[DFT (r2SCAN)] CoPt5Zn4 [P4/mmm]: mean Bader charge (Co) = 0.64 e, mean Bader charge (Pt) = -0.65 e, mean Bader charge (Zn) = 0.66 e
[BEEF-vdW] BN [Fmm2] (remark: doubtful: it relaxed to a cell whose proportions differ from the given one's by over 8%): calculated smallest direct gap = 4.718 eV [experimental value: BN (hexagonal (layered), P63/mmc): smallest direct gap 6.42 eV (film, 300 K, photocurrent excitation spectroscopy)]
[DFT (r2SCAN)] Rh2CoGa [Fm-3m], (110) slab, slab: large: adsorption energy of O by r2SCAN = 0.40 eV
[r2SCAN+rVV10] (H5O2)2(SeO4) [P-421c]: energy above hull = 1 meV/atom, cohesive energy = 3.55 eV/atom, density = 2.02 g/cm³
[SevenNet-0 (machine-learned potential)] GaAl2N3 [P-3m1], at 8 GPa: volume = 8 Å³/atom
[HSE06 + SOC] interface of InAs with Al0.5625Ga0.4375As0.4375Sb0.5625, (001) orientation, at the in-plane lattice constant of InP: electron barrier from the first layer into the second = 1.22 eV, hole barrier from the first layer into the second = -0.0869 eV, calculated first layer's gap = 0.319 eV, calculated second layer's gap = 1.45 eV
[DFT (r2SCAN)] Y2O2S [P63/mmc]: bulk over shear modulus = 1.91, longitudinal sound speed = 6.67 km/s, transverse sound speed = 3.70 km/s, mean sound speed = 4.12 km/s, Debye temperature = 482 K, minimum lattice thermal conductivity = 1.2 W/(m K)
[DFT (LDA)] SrHg [Pm-3m]: volume = 29 Å³/atom [experimental value: volume 30.16 Å³/atom (diffraction)]
[r2SCAN+rVV10 shifted to the HSE06 gap] Rb2Cu2ThTe4 [C2/m]: calculated onset above band gap = 0.61 eV, onset of direct absorption at 10 per μm = 2.56 eV, direct absorption at 589 nm = 1.9 per μm, efficiency of an ideal solar cell 0.5 μm thick by direct absorption = 16.8 %
[DFT (r2SCAN)] Fe5NiIr4 [P4/mmm]: volume = 13 Å³/atom
[DFT (r2SCAN)] La6Ga2Ge [P-62m]: formation energy = -0.6 eV/atom
[PET-OMat-S (machine-learned potential)] V3MnGa2C2 [P-3m1], ordered P-3m1 structure with 0% unlike-atom pairs: energy relative to the P3m1 order = -5.610 meV/atom
[r2SCAN+rVV10 with HSE06 band edges] rutile RuO2 (110) contact on zircon-type ZrSiO4 (100) (remark: this method failed a lab check: a barrier's change between two metals on one substrate): electron barrier = 3.50 eV, hole barrier = 2.99 eV
[r2SCAN+rVV10] CdSb2F12 [P-1]: mean Bader basin volume (Cd) = 14.1 Å³, mean Bader basin volume (Sb) = 8.3 Å³, mean Bader basin volume (F) = 14.6 Å³
[DFT (r2SCAN)] CrRh7 [Fm-3m]: elastic constant (C11) = 407 GPa, elastic constant (C12) = 183 GPa, elastic constant (C44) = 192 GPa
[DFT (r2SCAN)] Ta0.476Nb1.524C [P-3m1], random alloy: volume = 14 Å³/atom